Computed values

[r²SCAN] monoclinic AuGaHfO3 (P2_1/c): volume = 13 Å³/atom
[r²SCAN] Cu2SiSe2S (Cmc21): volume = 19 Å³/atom
[MACE-MPA-0 (machine-learned potential)] trigonal BaCuAlF6 (P312), at 1.5 GPa: volume = 16 Å³/atom
[r2SCAN+rVV10] orthorhombic Ba2AgSb3 (Fmmm): volume = 34 Å³/atom
[r2SCAN+U] trigonal K2Fe2O(BO3)2 (P321): volume = 15 Å³/atom; vs observed: volume 14.46 Å³/atom (93 K, diffraction)
[r²SCAN] rhombohedral Pa4NpO10 (R-3m): volume = 14 Å³/atom
[r2SCAN+rVV10] orthorhombic CsDyCdTe3 (Cmcm): volume = 37 Å³/atom
[r²SCAN] Nd0.524La0.476AlO3 (Pm-3m), configurationally random alloy: volume = 11 Å³/atom